{"compound": "MgIr", "space_group": "Pm-3m, No. 221", "method": "DFT-r2SCAN", "L* (CIELAB colour)": 78, "CIE 1976 a* coordinate": 11, "CIELAB b* (+ yellow, − blue)": 3, "chroma (C*ab)": 12}
{"compound": "CoSbS", "space_group": "Pbca, No. 61", "method": "DFT-r2SCAN", "magnetization M [Bohr magnetons per atom]": 0.0}
{"compound": "CaYFe2O6", "space_group": "Pmn21, No. 31", "method": "DFT-HSE06", "max abs(m) in Fe atomic spheres [Bohr magnetons]": 3.93}
{"compound": "FeB-type HfSi", "space_group": "Pnma, No. 62", "method": "AM05", "volume [Å³/atom]": 17, "measured": "volume 16.97 Å³/atom (diffraction)"}
{"compound": "Ti2Sn(PO4)3", "space_group": "R-3c", "method": "r2SCAN+U", "electron effective mass [mₑ]": 9.00}
{"compound": "LiV2(PO4)3", "space_group": "P21/c, No. 14", "method": "r2SCAN+U", "B/G ratio": 1.30, "vl [km/s]": 7.00, "shear sound velocity [km/s]": 4.31, "average sound velocity [km/s]": 4.76, "characteristic Debye temperature Θ [K]": 626, "lower limit of lattice thermal conductivity [W/(m·K)]": 1.7}
{"compound": "CoNi2Pt6", "space_group": "P-1, No. 2", "method": "DFT-r2SCAN", "mean atoms-in-molecules (AIM) basin volume for Co [Å3]": 9.9, "mean atoms-in-molecules (AIM) basin volume for Ni [Å3]": 10.2, "mean atoms-in-molecules (AIM) basin volume for Pt [Å3]": 16.0}
{"compound": "BaCaNH", "space_group": "P63mc, No. 186", "method": "DFT-r2SCAN", "a [Å]": 4.302, "unit cell dimension c [Å]": 9.657, "ρ_calc [g/cc]": 4.130, "mean distance to the closest neighbouring atom [Å]": 2.421}
{"compound": "BaCu2Se2", "space_group": "Pnma, No. 62", "system": "barium monovacancy", "method": "DFT-HSE06", "acceptor ionization energy (0/-) [eV]": 0.03, "Ec − ε(0/-) [eV]": 1.66, "ε(-/2-) − Ev [eV]": 0.10, "Ec − ε(-/2-) [eV]": 1.59}
{"compound": "TiCo2Ni", "space_group": "P4/mmm", "method": "DFT-r2SCAN", "remark": "doubtful", "DOS within ~0.4 eV of EF [states/eV per atom]": 0.518, "spin polarisation of the electronic states near the Fermi level [%]": -82.96, "largest single-site spin moment (m_max) [Bohr magnetons]": 1.338}
{"compound": "AgCd2GaO4", "space_group": "I-42m", "method": "DFT-HSE06", "theoretical band gap [eV]": 1.1}
{"compound": "BaCdCu", "space_group": "P-6m2, No. 187", "method": "DFT-PBEsol", "intrinsic resistivity at 300 K [μΩ·cm]": 22}
{"compound": "YAuSnTe3", "space_group": "P21/m, No. 11", "method": "DFT-HSE06", "theoretical lowest direct bandgap [eV]": 1.36, "theoretical Eg (with SOC) [eV]": 0.92, "theoretical direct band gap with SOC [eV]": 1.26}
{"compound": "ordered Ga0.5Al0.5F3", "space_group": "R-3, No. 148", "system": "magnesium at the gallium position", "method": "r2SCAN with HSE06 band edges", "remark": "further charges may be stable", "acceptor ionization energy (0/-) [eV]": 3.21, "Ec − ε(0/-) [eV]": 5.71}
{"compound": "Y2NiRhO6", "space_group": "P21/c, No. 14", "method": "r2SCAN+U", "mean vibrational frequency [cm⁻¹]": 336, "Debye temperature from the mean lattice vibrational frequency [K]": 644, "max. phononic bandgap width [cm⁻¹]": 11, "zero-point energy [meV/atom]": 62.4, "isochoric specific heat capacity (298 K) [kJ/(kg K)]": 0.452}
{"compound": "Ti3Ni2Rh", "space_group": "P2/m, No. 10", "method": "DFT-r2SCAN", "mean imaginary part of the interband dielectric function from 800 to 2500 nm": 42}
{"compound": "InNbCl6", "space_group": "C2/m, No. 12", "method": "DFT-HSE06", "theoretical lowest direct bandgap [eV]": 2.45, "theoretical Eg (with SOC) [eV]": 2.45}
{"compound": "La2Zr2O7(110) on MgSe2(110)", "method": "r2SCAN+rVV10", "work of separation (WoS) [J m-2]": 0.796, "shortest nearest-neighbor distance across the interface [Å]": 1.90, "dipole potential step across the interface [eV]": -1.30}
{"compound": "C26H30N4O9", "space_group": "C2, No. 5", "method": "r2SCAN+rVV10", "volume [Å³/atom]": 9}
{"compound": "Mn3AlTe6", "space_group": "Pm, No. 6", "method": "r2SCAN+rVV10", "magnetization M [Bohr magnetons per atom]": 1.2}
{"compound": "Ca4Pd3Si", "space_group": "Pmm2", "method": "DFT-r2SCAN", "elastic stiffness C44 [GPa]": 23.4, "elastic stiffness C55 [GPa]": 25.4, "elastic stiffness C66 [GPa]": 25.9}
{"compound": "SrRuF6", "space_group": "P-1", "method": "DFT-r2SCAN", "4d-projected electron count per Ru site in the occupied bands": 5.6, "centroid of the occupied Ru 4d PDOS (E_VBM = 0) [eV]": -4.04, "2p-projected electron count per F site in the occupied bands": 5.6, "centroid of the occupied F 2p PDOS (E_VBM = 0) [eV]": -4.80}
{"compound": "V2AlC MAX phase", "system": "dilute solid solution of hafnium", "method": "DFT-r2SCAN", "remark": "it replaces V; with a chemical potential of -0.86 eV for the replaced atom", "E_sol relative to the pure solute element [eV]": -0.53}
{"compound": "LaScPd2Bi2", "space_group": "R3m, No. 160", "system": "temperature: 300, bands: hse06, doping: 20", "method": "Boltzmann transport at a constant relaxation time (r2SCAN's bands fitted to HSE06's, with spin-orbit coupling)", "S (n-type, 10²⁰ cm⁻³, 300 K, constant τ) [μV K⁻¹]": -206, "conductivity effective mass at an electron concentration of 10²⁰ cm⁻³ and 300 K [mₑ]": 0.60, "n-type Nv*K* at 300 K and a carrier density of 10²⁰ cm⁻³": 6.9, "peak thermoelectric power factor (PF) for electrons at 300 K with a constant relaxation time of 10 fs [μW/(cm K²)]": 21.6, "maximum n-type power factor along the best axis at 300 K (τ = 10 fs) [μW/(cm K²)]": 22.0, "best-to-worst-axis S²σ ratio at 300 K, at the electron concentration that maximises the best-axis S²σ": 1.0}
{"compound": "NaPdO6Br", "space_group": "P312", "method": "r2SCAN+D3(BJ)-ATM", "εs": 9}
{"compound": "amorphous Si11Te57S32", "method": "r2SCAN+rVV10", "remark": "a learned potential made the glass; the alloy has partly unmixed", "specific heat capacity in the harmonic approximation at 500 K [kJ/(kg K)]": 0.280, "specific heat capacity in the harmonic approximation at 600 K [kJ/(kg K)]": 0.283}
{"compound": "LaPaN2Te", "space_group": "I4mm, No. 107", "method": "DFT-r2SCAN", "phonon free energy Fph(50 K) [meV/atom]": 46, "phonon free energy Fph(100 K) [meV/atom]": 42, "phonon free energy Fph(200 K) [meV/atom]": 25, "phonon free energy Fph(298 K) [meV/atom]": -2, "phonon free energy Fph(600 K) [meV/atom]": -122, "phonon free energy Fph(1000 K) [meV/atom]": -339}
{"compound": "Cu2PdTe6", "space_group": "P21/c, No. 14", "system": "(10-3) face", "method": "r2SCAN+rVV10", "work function φ [eV]": 4.9}
{"compound": "Y2AgGa9", "space_group": "P4/mmm, No. 123", "method": "DFT-r2SCAN", "imaginary dielectric function ε2 (interband only) at 0.5 eV": 88, "imaginary dielectric function ε2 (interband only) at 0.75 eV": 74, "imaginary dielectric function ε2 (interband only) at 1 eV": 70, "imaginary dielectric function ε2 (interband only) at 1.25 eV": 58, "imaginary dielectric function ε2 (interband only) at 1.5 eV": 45, "imaginary dielectric function ε2 (interband only) at 2 eV": 38}
{"compound": "PdAg", "space_group": "Fd-3m", "method": "DFT-r2SCAN", "shear modulus G [GPa]": 47.0, "Young's modulus of elasticity [GPa]": 127, "ν": 0.35, "ρ_calc [g/cc]": 11.2, "bulk modulus −V(∂P/∂V) [GPa]": 143, "universal anisotropy index A^U": 1.1}
{"compound": "CuPtSnS4", "space_group": "Imma, No. 74", "method": "DFT-r2SCAN", "heat of formation [eV atom⁻¹]": -0.4}
{"compound": "AgScW2O8", "space_group": "C2/c, No. 15", "method": "DFT-r2SCAN", "hole effective mass mh* at 4° from [100] [mₑ]": 3.1, "mh at 4° to the (001) plane normal [mₑ]": 5.4, "hole effective mass along the b axis [mₑ]": 11}